DFT results

Bi₃O₂(AsO₄)₂ (P1̄, #2) | r2SCAN shifted to the HSE06 gap | n(0) 2.14 | optical dielectric constant 4.59 | refractive index at 589 nm 2.35 | long-wavelength birefringence 0.178 | double refraction for 589 nm light 0.404 | E_onset (direct absorption, α = 1/μm) 2.20 eV
CsKCaCl4 (I4mm) | r2SCAN+rVV10 | E_hull 54 meV/atom | E_coh 3.83 eV/atom | density 2.54 g/cm3
Bi₃SbSe₂Te₄ (R3m, #160), +1.5% uniaxial strain along [1-100], other dimensions held | rVV10 | min. optical phonon freq. at Γ (imag. as negative) 16.36 1/cm
Eu4WO7 (P21) | HSE06 | V/N 15.4 Å³ per atom
PdNi₂Sn (P4/mmm, #123) | r2SCAN | DOS near EF (about ±0.2 eV) 0.592 states/eV per atom | average Fermi velocity 1.722 10⁵ m/s | Voigt–Reuss–Hill shear modulus 75.75 GPa | Young's modulus (Voigt–Reuss–Hill average) 199.2 GPa | C11 259.8 GPa | C12 143.0 GPa
Sr7Zr(BO3)6 (R-3), Li on Sr's site, site 18f at 0.04 0.46 0.32, in the growth that favours it most | r2SCAN with HSE06 band edges (remark: further charges may be stable) | formation energy (EF = Eg/2) 0.41 eV
NbBr5 (P-1) | HSE06+D3 | computed direct gap Eg^dir 2.54 eV
Ba₄Cu₃ScO₉ (Pm3̄n, #223), at 600 K | r2SCAN | median mean free path of heat-carrying phonons 16 nm | median group velocity vg of the heat carriers 2.9 km/s | κ-weighted median phonon relaxation time 4.8 ps
half-Heusler ScPdSb (F4̄3m, #216) | HSE06 | computed Eg 0.47 eV [observed: band gap = 0.23 eV]
AuCu2GaS4 (C2) | GAM | DOS near EF (about ±0.4 eV) 0.619 states/eV per atom
NaSbSe₂ (R3̄m, #166), -1.5% biaxial strain in the (11-20) plane | HSE06 | min. optical phonon freq. at Γ (imag. as negative) 24.59 1/cm
BaSrCaSeO₆ (F4̄3m, #216) | r2SCAN | average on-site force constant of Ba 127 N/m | average on-site force constant of Sr 65 N/m | average on-site force constant of Ca 188 N/m | average on-site force constant of Se 650 N/m | average on-site force constant of O 200 N/m
Zn4P6N12S (I-43m), (211) surface, ending in half a plane of N over N and 3 Zn, from the bulk band edges | HSE06 | E_vac − E_CBM 2.02 eV
Mg₂Ga₂Se₂S₃ (P3̄m1, #164) | r2SCAN+rVV10 | mh* (ab plane) 1.5 m_e
YCoPdGe₂ (I4̄m2, #119) | r2SCAN | (ρλ)_max (worst transport axis) 27.4 ×10⁻¹⁶ Ω m²
Ta2Mo2C3 (C2/m) | r2SCAN | unscreened intraband plasma energy 4.01 eV | lowest of the three principal unscreened plasma energies 3.60 eV | solar energy absorption of an opaque layer 42 % | visible light transmittance of a 10 nm film 20 % | spectral width of the indefinite-permittivity range 0.00 eV | mean imaginary dielectric constant ε₂ due to interband transitions at wavelengths of 800 to 2500 nm 39
Y₂RuIr (Fm3̄m, #225) | r2SCAN | Y-4d N(EF) per eV per Y atom 0.31 | Ru-4d N(EF) per eV per Ru atom 0.48 | Ir-5d N(EF) per eV per Ir atom 0.25
(111̄)-oriented wolframite-type gallium tantalate surface | r2SCAN | surface formation energy 1.04 J m⁻²
Fe₂Pd₂Al (R3̄m, #166), on the lattice of Fe2Co2Al | r2SCAN+rVV10 | magnetic moment per atom 1.13 μB/atom
Ga₂AsN (Cm, #8) | r2SCAN+rVV10 | heat of formation -0.37 eV/atom
RbLiNpS₃ (Cmcm, #63) | r2SCAN+rVV10 | distance between the nearest lithium and sulfur atoms 2.38 Å | distance between the nearest neptunium and sulfur atoms 2.71 Å | distance between the nearest rubidium and sulfur atoms 3.34 Å
HfZnAl2 (P4/mmm) | r2SCAN | rms Fermi velocity 9.57 10⁵ m/s | ωp,a 5.72 eV | plasma frequency along the b axis 5.72 eV | ωp (E ∥ c) 6.13 eV
Ba₂MgAl₃Sn₄ (P4̄m2, #115) | r2SCAN | dip position in the reflection spectrum 710 nm | reflectance at the dip minimum 50 %
PtZn/ZnO(101̄0) metal-semiconductor junction | r2SCAN | interface energy per unit area 1.46 J m⁻²